Calculated properties

V3Cr2Ga2 (space group #12) by r²SCAN => largest spin moment within a sphere 2.09 μB
Sr2Fe3O3S2 (space group #55) by r²SCAN => largest spin moment within a sphere 3.18 μB, best other order less best altermagnet -45 meV per magnetic atom [experiment: ordered moment 3.75 μB (for Fe, 2 K, neutron powder diffraction)]
Hf6Fe5Ir (space group #65) by r²SCAN => largest spin moment within a sphere 1.32 μB
EuZn5 (space group #191) by r²SCAN => largest spin moment within a sphere 6.77 μB
Sr5MnS6 (space group C2/m) by r2SCAN+rVV10 => largest spin moment within a sphere 4.56 μB
Pu2OBr3 (space group #12) by r2SCAN+rVV10 => largest spin moment within a sphere 4.62 μB
Sc2FeGe2 (space group #55) by r²SCAN => largest spin moment within a sphere 2.53 μB, mean spin splitting in the top 1 eV of filled states 0.053 eV, mean spin splitting in the bottom 1 eV of empty states 0.070 eV, largest spin polarisation of a current 13 %, best other order less best altermagnet 12 meV per magnetic atom
PbFe3(P2O7)2 (space group #14) by r2SCAN+U => largest spin moment within a sphere 3.50 μB, mean spin splitting in the top 1 eV of filled states 0.006 eV, mean spin splitting in the bottom 1 eV of empty states 0.013 eV, best other order less best altermagnet 0.4 meV per magnetic atom
MnCu5Au4 (space group #12) by r²SCAN => largest spin moment within a sphere 4.14 μB
CaMg14FeO16 (space group #47) by r2SCAN+U => largest spin moment within a sphere 3.37 μB
KNi3(PO4)(P2O7) (space group #14) by r2SCAN+U => largest spin moment within a sphere 1.75 μB, best other order less best altermagnet -0.9 meV per magnetic atom
Tl2FeSnF6 (space group #59) by r2SCAN+U => largest spin moment within a sphere 3.44 μB
Ti3Ga (space group Pm-3n) by r²SCAN => largest spin moment within a sphere 0.45 μB
MnPt4CuGa2 (space group #123) by r²SCAN => largest spin moment within a sphere 3.97 μB
Pd3CrO6 (space group #65) by r²SCAN => largest spin moment within a sphere 2.52 μB
ScZrIn (space group #194) by r²SCAN => largest spin moment within a sphere 0.73 μB, best other order less best altermagnet -42 meV per magnetic atom
Ag2PbRuCl8 (space group P-1) by r2SCAN+rVV10 => largest spin moment within a sphere 1.11 μB
Mn3Al2Si3 (space group P-1) by r²SCAN => largest spin moment within a sphere 1.83 μB
V2MoTe5Se (space group #8) by r2SCAN+rVV10 => largest spin moment within a sphere 1.28 μB, best other order less best altermagnet -119 meV per magnetic atom
VCr (space group #74) by r²SCAN => largest spin moment within a sphere 1.42 μB
Ag2Cr3TaS8 (space group P1) by r²SCAN => largest spin moment within a sphere 2.70 μB
Ra2PuS6 (space group P42/nmc) by r2SCAN+rVV10 => largest spin moment within a sphere 4.08 μB
Ag2FeSbO6 (space group #14) by r2SCAN+U => largest spin moment within a sphere 4.00 μB, best other order less best altermagnet -17 meV per magnetic atom
Ba5MgIn2 (space group #140) by r²SCAN => largest spin moment within a sphere 0.13 μB
LaCo2In (space group #51) by r²SCAN => largest spin moment within a sphere 1.95 μB, best other order less best altermagnet -182 meV per magnetic atom
Cr6NiIr5 (space group #71) by r²SCAN => largest spin moment within a sphere 2.61 μB, best other order less best altermagnet -197 meV per magnetic atom
K3HgMn2Cl9 (space group P-3m1) by r2SCAN+U+rVV10 => largest spin moment within a sphere 4.42 μB
HfZr2Mn8Al (space group #156) by r²SCAN => largest spin moment within a sphere 3.23 μB
NiMnO(BO3) (space group #7) by r2SCAN+U => largest spin moment within a sphere 3.34 μB, best other order less best altermagnet -0.2 meV per magnetic atom
CaMnAl9 (space group #194) by r²SCAN => largest spin moment within a sphere 1.85 μB
MgMnPdPt (space group #119) by r²SCAN => largest spin moment within a sphere 4.14 μB
Fe2HBr6 (space group #2) by r2SCAN+U+rVV10 => largest spin moment within a sphere 3.83 μB